{"formula": "silver thioarsenite (Ag3AsS3)", "sg": "R3c, #161", "xc": "r2SCAN", "ΔE_f [eV/atom]": -0.2, "experiment": "formation enthalpy = -111.3 kJ/mol (powder, 298 K, high-temperature reaction calorimetry)"}
{"formula": "La6Sn2Ge", "sg": "Amm2", "xc": "r2SCAN", "ΔE_f [eV/atom]": -0.7}
{"formula": "cobalt disilicide (CoSi2)", "sg": "C2/m, #12", "xc": "HSE06", "remark": "doubtful: it includes the strain energy of another functional's geometry", "ΔE_f [eV/atom]": -0.2, "experiment": "CoSi2 (Fm-3m): formation enthalpy = -0.356 eV/atom (298 K)"}
{"formula": "smithsonite (zinc carbonate)", "xc": "rev-vdW-DF2", "ΔE_f [eV/atom]": -1.5, "experiment": "formation enthalpy = -195.5 kcal/mol (298 K)"}
{"formula": "PbxIn1−xTe (x = 0.233)", "sg": "Fm-3m, #225", "case": "configurationally random alloy", "xc": "r2SCAN+rVV10", "ΔE_f [eV/atom]": -0.4}
{"formula": "Zn2CdBeTe4", "sg": "Cm, #8", "xc": "r2SCAN", "ΔE_f [eV/atom]": -0.5}
{"formula": "SnHfO3", "sg": "R3m", "xc": "mBEEF", "remark": "doubtful: it includes the strain energy of another functional's geometry", "ΔE_f [eV/atom]": -2.7}
{"formula": "MnMg4Se5", "sg": "I-4, #82", "xc": "r2SCAN+rVV10", "ΔE_f [eV/atom]": -1.3}
{"formula": "Fe5RuIr6", "sg": "Immm", "xc": "r2SCAN", "ΔE_f [eV/atom]": -0.1}
{"formula": "rubidium tetrachloroaurate (RbAuCl4)", "sg": "C2/c, #15", "xc": "r2SCAN", "ΔE_f [eV/atom]": -1.1, "experiment": "formation enthalpy = -614 kJ/mol, or -1.06 eV/atom (isoperibol solution calorimetry)"}
{"formula": "Ga3NiLa4", "sg": "Pmm2, #25", "xc": "r2SCAN", "ΔE_f [eV/atom]": -0.6}
{"formula": "GaAl3O6", "sg": "Imm2", "xc": "HSE06", "ΔE_f [eV/atom]": -2.8}
{"formula": "CaZrAs", "sg": "I4/mmm", "xc": "r2SCAN", "ΔE_f [eV/atom]": -1.0}
{"formula": "Ir2P3N", "sg": "P21, #4", "xc": "BLYP", "remark": "doubtful: it includes the strain energy of another functional's geometry", "ΔE_f [eV/atom]": -0.2}
{"formula": "KFr2H3", "sg": "I4/mmm, #139", "xc": "PET-MAD-S 1.6 (machine-learned potential)", "ΔE_f [eV/atom]": -0.1}
{"formula": "PaNi2TeO8", "sg": "Cmmm, #65", "xc": "r2SCAN+U", "ΔE_f [eV/atom]": -1.9}
{"formula": "FeP2O7", "sg": "P-1, #2", "xc": "r2SCAN+U", "ΔE_f [eV/atom]": -2.0}
{"formula": "Sr3BO3As", "sg": "P63/mmc, #194", "xc": "r2SCAN", "ΔE_f [eV/atom]": -2.6}
{"formula": "Ge2SnCl8", "sg": "C2/m", "xc": "LDA", "remark": "doubtful: it includes the strain energy of another functional's geometry", "ΔE_f [eV/atom]": -1.0}
{"formula": "SnCu5Th", "sg": "Pnma, #62", "xc": "r2SCAN+rVV10", "ΔE_f [eV/atom]": -0.2}
{"formula": "Au2BaSi2", "sg": "I4/mmm, #139", "xc": "vdW-DF2", "ΔE_f [eV/atom]": -0.4}
{"formula": "Pd8Fe2Sc", "sg": "C2/m, #12", "xc": "r2SCAN", "ΔE_f [eV/atom]": -0.4}
{"formula": "TaPt", "sg": "Cmcm", "xc": "HSE06", "remark": "doubtful: it includes the strain energy of another functional's geometry", "ΔE_f [eV/atom]": -0.7}
{"formula": "Cu4Y8SrBa3O20", "sg": "Pm, #6", "xc": "r2SCAN+U", "ΔE_f [eV/atom]": -3.1}
{"formula": "BiTlP2S7", "sg": "P21/c, #14", "xc": "r2SCAN", "ΔE_f [eV/atom]": -0.4}
{"formula": "ordered InCl0.4Br0.6", "sg": "C2/m, #12", "xc": "BEEF-vdW", "ΔE_f [eV/atom]": -0.9}
{"formula": "Mg4MnB10", "sg": "P6/mmm", "xc": "r2SCAN", "ΔE_f [eV/atom]": -0.2}
{"formula": "AlPdZrLi", "sg": "F-43m, #216", "xc": "r2SCAN", "ΔE_f [eV/atom]": -0.7}
{"formula": "W2RbO4F5", "sg": "P2/c, #13", "xc": "HSE06+D3", "ΔE_f [eV/atom]": -2.5}
{"formula": "Ir9CrSc2", "sg": "P4/mmm, #123", "xc": "PBEsol", "ΔE_f [eV/atom]": -0.5}
{"formula": "Sr7Hf(BO3)6", "sg": "R-3", "xc": "r2SCAN", "ΔE_f [eV/atom]": -3.1}
{"formula": "NiAg2F4", "sg": "Pbam, #55", "xc": "r2SCAN+U", "ΔE_f [eV/atom]": -1.7}